Calculated properties

Calculations on AlHfF$_{7}$ (P2$_{1}$) with DD-r2SCANH with spin-orbit coupling yield a calculated electronic band gap of 12.69 eV.

As measured, CoAsS (Pca21) has a band gap of 0.6 eV (cobaltite, 298 K). With DFT-HSE06, we obtain for CoAsS (Pca21) a calculated electronic band gap of 1.76 eV.

Calculations on Ba$_{4}$P$_{2}$S (I$\bar{4}$2d) with r2SCAN+rVV10 yield a calculated electronic band gap of 1.49 eV.

Measurements on AgAlO2 (Pna21) find a band gap of 2.95 eV (powder). With r2SCAN+rVV10, we obtain for AgAlO2 (Pna21) a calculated electronic band gap of 1.24 eV.